Computed values

At the BLYP level, HfZr2Pd in P4/mmm, No. 123 shows an atomic volume of 21 Å³/atom.
According to r²SCAN, NdZrH4 in P4/mmm, No. 123 has an atomic volume of 11 Å³/atom.
At the r²SCAN level, Sn2GeSi5 in Amm2, No. 38 shows an atomic volume of 24 Å³/atom.
In experiments on MgO (Fm-3m), the volume is 9.34 Å³/atom (diffraction). At the r²SCAN level, MgO in R-3m, No. 166 shows an atomic volume of 9 Å³/atom.
As measured, TiH2 (Fm-3m) has a volume of 7.42 Å³/atom (diffraction). According to HSE06, delta-TiH2 in Fm-3m, No. 225 has an atomic volume of 7 Å³/atom.
According to PBEsol, MnP-type VAs has an atomic volume of 15 Å³/atom.
In experiments on Ti (P63/mmc), the volume is 17.64 Å³/atom (diffraction). According to AM05, α-Ti in P63/mmc has an atomic volume of 17 Å³/atom.
According to PET-OMat-S (machine-learned potential), Ni2Se3 in R-3, No. 148 has an atomic volume of 17 Å³/atom.
According to AM05, NaCaLaBr6 in P3, No. 143 has an atomic volume of 28 Å³/atom.
At the r²SCAN+rVV10 level, C16H20N6O8Zn in P-1, No. 2 shows an atomic volume of 8 Å³/atom.
Measurements on unstrained MnTe (P63/mmc) find a volume of 25.08 Å³/atom (diffraction). At the PBE0-1/3 level, MnTe in Cmc2_1, No. 36 (+0.8% uniaxial strain along [100]) shows an atomic volume of 33 Å³/atom.
At the PBEsol level, TaNbAs2 in P3m1 shows an atomic volume of 18 Å³/atom.
According to r²SCAN+rVV10, SrYAuSe3 in Cmcm, No. 63 has an atomic volume of 25 Å³/atom.
According to PET-MAD-S 1.6 (machine-learned potential), SrRhIrGe2 in I-4m2, No. 119 has an atomic volume of 19 Å³/atom.
At the r²SCAN+rVV10 level, EuSn2Br6 in R-3m, No. 166 shows an atomic volume of 34 Å³/atom.
According to r²SCAN+rVV10, Y2AlInO6 in P2_1/c, No. 14 has an atomic volume of 11 Å³/atom.
At the r²SCAN level, Ti2Mo8AlNi in P-1, No. 2 shows an atomic volume of 15 Å³/atom.
At the r²SCAN level, V2CuSn in P-1 shows an atomic volume of 15 Å³/atom.
In experiments on YAg2In (Fm-3m), the volume is 20.66 Å³/atom (diffraction). According to HSE06, L21 YAg2In has an atomic volume of 21 Å³/atom.
According to r²SCAN+U, MgNiPt2O6 in Cmmm, No. 65 has an atomic volume of 11 Å³/atom.
According to r²SCAN+rVV10, a randomly mixed alloy of Zn0.257Cd0.743Se in F-43m, No. 216 has an atomic volume of 27 Å³/atom.
At the r²SCAN+rVV10 level, Fr2PbCl4 in I4/mmm, No. 139 shows an atomic volume of 39 Å³/atom.
According to r²SCAN, BaZn2Ga in R-3m, No. 166 has an atomic volume of 25 Å³/atom.
At the mBEEF level, CuAg in Pmmn, No. 59 shows an atomic volume of 14 Å³/atom.